r2SCAN+rVV10 gives Pmn21 Cu2MgSiS4(010) on R-3m Ge4As2Te7(0001) a work per unit area to separate the interface into two free surfaces of 0.273 J/m^2, a shortest distance across the interface of 3.51 Å and an interface dipole Δ of 0.0116 eV.
r2SCAN+U gives MgMnO7P2 [P21/c] a hole effective mass mh* at 13° from the (100) normal of 5.8 mₑ and a hole eff. mass (13° from c) of 12 mₑ.
r²SCAN gives C3Ge5Si7Sn [R3m] ([1-100]–[11-20] shear strain: +1.5%) a computed energy band gap of 0.00 eV.
r²SCAN gives Ta2Se3 (tantalum selenide) [P21/m] (-1.2% (100) biaxial strain) a unit-cell parameter a of 6.651 Å, a lattice parameter b of 3.384 Å, a c lattice constant of 9.158 Å, a D_calc of 9.944 g/cm^3, an average nearest-neighbor distance of 2.570 Å and a minimum distance from Ta to its nearest neighbors of 2.515 Å. In the lab, Ta2Se3 (P21/m) shows a = 6.495, b = 3.408, c = 9.206 Å (cell quoted from ICSD 42982, on the paper's own axes). In the lab, unstrained Ta2Se3 (Mo2S3 type, P21/m) shows a density of 10.04 g/cm³ (X-ray density, X-ray diffraction).